Na3As-type Na₃Sb (-2% biaxial strain parallel to (0001)) was studied in r2SCAN meta-GGA, where its a-axis lattice constant equals 5.213 Å, its D_calc equals 2.836 g/cc, its mean NN distance equals 3.086 Å, its minimum distance from Sb to its nearest neighbors equals 3.010 Å and its d_max from Sb to its first coordination shell equals 3.401 Å. Experiment gives unstrained Na3Sb (Na3As type, P63/mmc) a = 5.366 Å and a density of 2.67 g/cm³.
Within DFT (PBEsol), B1 TaC (under an applied pressure of 4 GPa) is found to have an a-axis lattice constant of 4.422 Å, a D_calc of 14.82 g/cc, a mean NN distance of 2.211 Å, a minimum distance from Ta to its nearest neighbors of 2.211 Å, a d_max from Ta to its first coordination shell of 2.211 Å and a volumetric strain of -1.126 %. Measurements on TaC (Fm-3m) at ambient pressure find a = 4.456 Å and a density of 14.48 g/cm³ (theoretical (fully dense)).
Within DFT (PBEsol), anti-CdI2-type Ag₂F is found to have an a-axis lattice constant of 2.944 Å, a unit-cell parameter c of 5.730 Å, a D_calc of 9.064 g/cc and a mean NN distance of 2.451 Å. In the lab, it shows a = 2.99, c = 5.71 Å (CdI2 type (C6)) and a density of 8.6 g/cm³ (hexagonal).
Within DFT (PBE), the barium hafnium oxide Ba₂HfO₄ (I4/mmm) is found to have an a-axis lattice constant of 4.193 Å, a unit-cell parameter c of 13.62 Å, a D_calc of 7.169 g/cc, a mean NN distance of 2.272 Å and a d_max from Ba to its first coordination shell of 2.967 Å.
the tungsten molybdenum nitride WMo₃N₄ (P2/m) was studied in DFT (PBEsol), where its a-axis lattice constant equals 4.905 Å, its b-axis length equals 2.835 Å, its unit-cell parameter c equals 5.663 Å, its D_calc equals 11.13 g/cc, its mean NN distance equals 2.159 Å and its angle between the a and c axes of the conventional cell equals 90.02 degrees.
AlB2-type TiB₂ (P6/mmm) was studied in DFT (PBEsol), where its a-axis lattice constant equals 3.017 Å, its unit-cell parameter c equals 3.185 Å, its D_calc equals 4.595 g/cc, its mean NN distance equals 1.948 Å, its minimum distance from Ti to its nearest neighbors equals 2.360 Å and its d_max from Ti to its first coordination shell equals 2.360 Å. When TiB2 (P6/mmm) is measured, a = 3.028, c = 3.228 Å and the density is 4.52 g/cm³ (hexagonal, theoretical density).
Within PBE+D3(BJ), GaBP₂ (R3m) (+2% biaxial strain parallel to (0001)) is found to have an a-axis lattice constant of 3.577 Å, a unit-cell parameter c of 17.49 Å, a D_calc of 3.663 g/cc, a mean NN distance of 2.081 Å, a minimum distance from B to its nearest neighbors of 1.953 Å and a d_max from B to its first coordination shell of 2.149 Å.
CsCl-type AuZn was studied in DFT (PBEsol), where its a-axis lattice constant equals 3.128 Å, its D_calc equals 14.23 g/cc, its mean NN distance equals 2.709 Å, its minimum distance from Zn to its nearest neighbors equals 2.709 Å and its d_max from Zn to its first coordination shell equals 2.709 Å. Measurements on it find a = 3.146 Å (B2 (CsCl type)).
Zr2AlN (P63/mmc) was studied in DFT (PBEsol), where its a-axis lattice constant equals 3.223 Å, its unit-cell parameter c equals 14.32 Å, its D_calc equals 5.761 g/cc, its mean NN distance equals 2.429 Å, its minimum distance from Zr to its nearest neighbors equals 2.248 Å and its d_max from Zr to its first coordination shell equals 2.248 Å.
SrGaSiH (P3m1) (+1.2% biaxial strain parallel to (0001)) was studied in DFT (PBEsol), where its a-axis lattice constant equals 4.199 Å, its unit-cell parameter c equals 4.789 Å, its D_calc equals 4.233 g/cc and its strain perpendicular to the (0001) plane equals -1.059 %. Measurements on unstrained SrGaSiH (P3m1) find a = 4.188, c = 5.003 Å (diffraction).
Within DFT (PBEsol), Sc₂ZrAs₂S₂ (Pmmm) is found to have an a-axis lattice constant of 5.170 Å, a b-axis length of 5.268 Å and a unit-cell parameter c of 5.301 Å.
the scandium aluminum nitride ScAlN₂ (R3̄m) was studied in DFT (PBEsol), where its a-axis lattice constant equals 3.030 Å, its unit-cell parameter c equals 14.68 Å, its D_calc equals 4.268 g/cc, its mean NN distance equals 2.109 Å, its minimum distance from N to its nearest neighbors equals 2.083 Å and its d_max from N to its first coordination shell equals 2.189 Å.